DFT results

Compound, Space group, Functional, Result, experimental value
Sm2Ru3Sn5, I-43m, r²SCAN, energy above hull 7 meV/atom; states at Fermi level 0.79 per eV per atom; unenhanced Sommerfeld coefficient 18.6 mJ/(mol K²); density 9.27 g/cm³; net moment without 4f moments 0.38 μB per formula unit; formation energy with spin-orbit coupling -0.487 eV/atom, -
ZrPd6In5, Immm, r²SCAN, energy above hull 35 meV/atom; cohesive energy 4.14 eV/atom; states at Fermi level 0.34 per eV per atom; unenhanced Sommerfeld coefficient 9.6 mJ/(mol K²); density 10.23 g/cm³, -
Y2TiPt4Ge3, P-4m2, r²SCAN, energy above hull 88 meV/atom; cohesive energy 5.74 eV/atom; states at Fermi level 0.75 per eV per atom; unenhanced Sommerfeld coefficient 17.7 mJ/(mol K²); density 11.05 g/cm³; formation energy with spin-orbit coupling -1.006 eV/atom, -
Mg2PtGaO6, R3, r²SCAN, energy above hull 97 meV/atom; cohesive energy 4.74 eV/atom; states at Fermi level 0.36 per eV per atom; unenhanced Sommerfeld coefficient 8.6 mJ/(mol K²); density 6.66 g/cm³; formation energy with spin-orbit coupling -1.860 eV/atom, -
HfMn2, R-3m, r²SCAN, energy above hull 40 meV/atom; cohesive energy 4.42 eV/atom; states at Fermi level 0.63 per eV per atom; unenhanced Sommerfeld coefficient 4.47 mJ/(mol K²); density 10.26 g/cm³; formation energy with spin-orbit coupling -0.156 eV/atom, HfMn2 (P63/mmc): formation enthalpy -61 kJ/mol (by direct synthesis calorimetry)
Nb2Co2Ni, Immm, r²SCAN, energy above hull 134 meV/atom; cohesive energy 5.42 eV/atom; states at Fermi level 0.73 per eV per atom; unenhanced Sommerfeld coefficient 8.60 mJ/(mol K²); density 8.84 g/cm³, -
CrRh5Pd2, I4/mmm, r²SCAN, energy above hull 28 meV/atom; cohesive energy 4.91 eV/atom; states at Fermi level 1.05 per eV per atom; unenhanced Sommerfeld coefficient 19.84 mJ/(mol K²); density 11.63 g/cm³, -
NaCoPu2O8, Cmmm, r²SCAN, energy above hull 150 meV/atom; cohesive energy 5.13 eV/atom; states at Fermi level 0.04 per eV per atom; unenhanced Sommerfeld coefficient 1.1 mJ/(mol K²); density 7.68 g/cm³; formation energy with spin-orbit coupling -2.294 eV/atom, -
CrPd4Au2, P1, r²SCAN, energy above hull 29 meV/atom; cohesive energy 3.94 eV/atom; states at Fermi level 0.90 per eV per atom; unenhanced Sommerfeld coefficient 14.77 mJ/(mol K²); density 13.25 g/cm³; formation energy with spin-orbit coupling -0.126 eV/atom, -
Au4Ga3Sn, Pmm2, r²SCAN, energy above hull 78 meV/atom; cohesive energy 3.30 eV/atom; states at Fermi level 0.28 per eV per atom; unenhanced Sommerfeld coefficient 5.28 mJ/(mol K²); density 12.19 g/cm³; formation energy with spin-orbit coupling -0.126 eV/atom, -
CuMnTiS4, Imma, r²SCAN, energy above hull 3 meV/atom; cohesive energy 4.45 eV/atom; states at Fermi level 0.27 per eV per atom; unenhanced Sommerfeld coefficient 4.41 mJ/(mol K²); density 3.94 g/cm³, -
CaAu2Ga2, I4/mmm, r²SCAN, energy above hull 31 meV/atom; cohesive energy 3.50 eV/atom; states at Fermi level 0.42 per eV per atom; unenhanced Sommerfeld coefficient 4.95 mJ/(mol K²); density 9.33 g/cm³; formation energy with spin-orbit coupling -0.586 eV/atom, -
Ca3Ni2Sn3, Cmcm, r²SCAN, energy above hull 8 meV/atom; cohesive energy 3.72 eV/atom; states at Fermi level 0.68 per eV per atom; unenhanced Sommerfeld coefficient 12.80 mJ/(mol K²); density 5.30 g/cm³; formation energy with spin-orbit coupling -0.557 eV/atom, -
La3PdAl3Si2, P-62m, r²SCAN, energy above hull 62 meV/atom; cohesive energy 4.73 eV/atom; states at Fermi level 0.49 per eV per atom; unenhanced Sommerfeld coefficient 10.35 mJ/(mol K²); density 5.46 g/cm³, -
Hf2TaC3, Pnma, r²SCAN, energy above hull 9 meV/atom; cohesive energy 8.24 eV/atom; states at Fermi level 0.22 per eV per atom; unenhanced Sommerfeld coefficient 3.06 mJ/(mol K²); density 13.29 g/cm³; formation energy with spin-orbit coupling -0.980 eV/atom, -
Hf3Zr3GeSb2, P-62m, r²SCAN, energy above hull 0.0 meV/atom; cohesive energy 5.76 eV/atom; states at Fermi level 0.27 per eV per atom; unenhanced Sommerfeld coefficient 5.67 mJ/(mol K²); density 9.71 g/cm³; formation energy with spin-orbit coupling -0.750 eV/atom, -